K3Dy3US8 (space group R-3m) / r2SCAN+rVV10 shifted to the HSE06 gap (remark: 4f levels left out) / computed absorption onset relative to the band gap: 0.03 eV / optical absorption edge at 10 μm⁻¹ (direct transitions only): 4.59 eV / direct absorption coefficient at 589 nm: 0.00 per μm / ideal PCE at 0.5 μm absorber thickness (direct transitions only): 4.9 %
Rb2Te3 (space group Pnma) / r2SCAN+rVV10 / Rb-site V_zz: 2.51 ×10²¹ V/m² / η of the EFG at Rb: 0.78 / modulus of the rubidium nuclear quadrupole coupling e²Qq/h: 8.10 MHz / max. NQR freq. (Rb): 4.44 MHz
Mn6Rh5Pd (space group Cmmm) / r2SCAN / largest sphere-integrated spin magnetic moment: 3.99 Bohr magnetons / altermagnetic stabilisation energy, min E_other − min E_AM: -54 meV per magnetic atom
AgZn2GaO4 (space group I-42m), holes / HSE06 + SOC / (S²σ/τ)_max at room temperature: 21 ×10¹⁰ W/(m K² s) / (S²σ/τ)_max at T = 600 K: 32 ×10¹⁰ W/(m K² s) / (S²σ/τ)_max at T = 900 K: 34 ×10¹⁰ W/(m K² s)
Mg9AgIn2 (space group P4/mmm) / r2SCAN / bare Drude plasma energy: 6.76 eV / smallest principal Drude plasma energy ħω_p: 6.32 eV / lowest plasmon energy: 11.02 eV / plasmonic FOM (−Re ε/Im ε) at 633 nm: 2.3 / solar absorptance at zero transmittance: 15 % / VLT (10 nm film): 22 %
BaCoIn3 (space group Pm-3m) / HSE06 / min. optical phonon freq. at Γ (imag. as negative): 72.39 cm⁻¹
iridium(III) iodide (space group C2/m) / r2SCAN+rVV10 / computed band-gap energy: 1.42 eV; vs lab value: band gap = 1.49 eV (powder, 295 K, diffuse reflectance)
SrCu5Si2 (space group Immm) / r2SCAN / real dielectric function ε_1(633 nm): -6.3 / absorptive part ε_2 of the complex permittivity for 633 nm light: 12